DFT results

Sn2Zn2Sb3P in C2
functional: r2SCAN+rVV10
remark: without LO-TO splitting
maximum zone-center phonon frequency (no LO-TO splitting): 321 cm^-1

NbLa2KO6 in R3
functional: MACE-MPA-0 (machine-learned potential)
remark: without LO-TO splitting
maximum zone-center phonon frequency (no LO-TO splitting): 640 cm^-1

FeSeS in Pmn21
functional: DFT (PBEsol)
remark: without LO-TO splitting
maximum zone-center phonon frequency (no LO-TO splitting): 426 cm^-1

FeSb2 in I4/mcm
functional: HISS
remark: without LO-TO splitting
maximum zone-center phonon frequency (no LO-TO splitting): 157 cm^-1
lab value: FeSb2 (Pnnm): highest zone-centre phonon = 277 cm⁻¹ (at 5 K, by infrared reflectance, on a single crystal)

Ga2Ni3Y in P6/mmm
functional: DFT (r2SCAN)
remark: without LO-TO splitting
maximum zone-center phonon frequency (no LO-TO splitting): 291 cm^-1

AlPtBa2 in R3m
functional: WC
remark: doubtful: it relaxed to a cell whose proportions differ from the given one's by over 8%; without LO-TO splitting
maximum zone-center phonon frequency (no LO-TO splitting): 277 cm^-1

Ti2GeSi3 in C2221
functional: DFT (r2SCAN)
remark: without LO-TO splitting
maximum zone-center phonon frequency (no LO-TO splitting): 418 cm^-1

LaAsP4 in P21/m
functional: DFT (r2SCAN)
remark: without LO-TO splitting
maximum zone-center phonon frequency (no LO-TO splitting): 485 cm^-1

Ni2PtW in I-4m2
functional: DFT (PBEsol)
remark: without LO-TO splitting
maximum zone-center phonon frequency (no LO-TO splitting): 255 cm^-1

SmSbO4 in P2_1/c
functional: DFT (r2SCAN)
remark: without LO-TO splitting
maximum zone-center phonon frequency (no LO-TO splitting): 767 cm^-1

ZrScSi2Sb2 in P4mm
functional: hybrid DFT (HSE06)
remark: without LO-TO splitting
maximum zone-center phonon frequency (no LO-TO splitting): 317 cm^-1

KAgZrF6 in P312
functional: DFT (r2SCAN)
remark: without LO-TO splitting
maximum zone-center phonon frequency (no LO-TO splitting): 565 cm^-1

CaSrSi2P4 in I-4
functional: DFT (r2SCAN)
remark: without LO-TO splitting
maximum zone-center phonon frequency (no LO-TO splitting): 499 cm^-1

HgCu2GeTe3S in Cm
functional: r2SCAN+rVV10
remark: without LO-TO splitting
maximum zone-center phonon frequency (no LO-TO splitting): 321 cm^-1

BaO6 in C2/c
functional: DFT (r2SCAN)
remark: has imaginary modes; without LO-TO splitting
maximum zone-center phonon frequency (no LO-TO splitting): 1409 cm^-1

ZnCdK2P2 in P-6m2
functional: DFT (PBEsol)
remark: without LO-TO splitting
maximum zone-center phonon frequency (no LO-TO splitting): 331 cm^-1